Computed values

r2SCAN+rVV10 gives Sr3SeS2 [Immm] a volume of 28 Å³/atom.
r2SCAN+U gives ZnMnWO<sub>6</sub> [#102] a volume of 10 Å³/atom.
B3PW91 gives NaCl-type stannous selenide (at 2 GPa) a volume of 26 Å³/atom. In experiments on SnSe (Fm-3m) at ambient pressure, the volume is 27.27 Å³/atom (diffraction).
r²SCAN gives MgRuCuZn [Pmmm] (+3.6% biaxial strain in the (001) plane) a volume of 14 Å³/atom.
r²SCAN gives AcCrO<sub>4</sub>F [#12] a volume of 19 Å³/atom.
r2SCAN+rVV10 predicts that C<sub>13</sub>H<sub>10</sub>ClFO<sub>3</sub>S<sub>2</sub> [#2] has a volume of 11 Å³/atom.
PET-OMat-S (machine-learned potential) predicts that TaWMoP<sub>3</sub> [#146] has a volume of 15 Å³/atom.
r2SCAN+U+rVV10 gives WSe<sub>6</sub>ICl<sub>6</sub> [#2] a volume of 28 Å³/atom.
PET-OMat-S (machine-learned potential) gives VC (vanadium(IV) carbide) [#187] a volume of 9 Å³/atom. Experiment gives VC (Fm-3m) a volume of 9.14 Å³/atom (diffraction).
r²SCAN predicts that KZr<sub>2</sub>NiIr<sub>3</sub>PdAl<sub>2</sub>SbAs [#156] has a volume of 19 Å³/atom.
r²SCAN predicts that NiAuGa<sub>4</sub> [#123] has a volume of 17 Å³/atom.
rigid-ion Morse (force field) gives Ge<sub>3</sub>SiO<sub>8</sub> [#10] a volume of 9 Å³/atom.
r2SCAN+U predicts that ZnCoF5 [C2/c] has a volume of 12 Å³/atom.
r²SCAN gives Ca2GaAl2 [C2/m] a volume of 24 Å³/atom.
r2SCAN+U+rVV10 gives CoWO3(SeO4) [Pmn21] a volume of 13 Å³/atom.
r²SCAN gives NaTlZnF<sub>6</sub> [#163] a volume of 14 Å³/atom.